We ran HSE06 on CaIn2PbBr6 in R3 and found that its calculated bandgap energy is 3.86 eV. We ran r2SCAN on HfAu2 in I4/mmm (at 6 GPa) and found that its calculated bandgap energy is 0.00 eV. When CaAl$_2$S$_4$ in Pnma is calculated with r2SCAN, the calculated bandgap energy is 3.36 eV. Experimentally, CaAl2S4 (Fddd) has a band gap of 4.83 eV (single crystal, 13 K, optical absorption). When RbI3 in Pnma is calculated with HSE06, the calculated bandgap energy is 2.58 eV. When a random alloy of Sr0.7Ba2.3V2O8 in R-3m is calculated with HSE06, the calculated bandgap energy is 5.35 eV. When BaHf$_2$O$_5$ in C2/m is calculated with HSE06, the calculated bandgap energy is 5.11 eV. We ran HSE06 on CdGe2O5 in P-1 and found that its calculated bandgap energy is 3.56 eV. When La2Ti4O11 in C2/c is calculated with GW (G0W0 from r2SCAN), the calculated bandgap energy is 5.23 eV.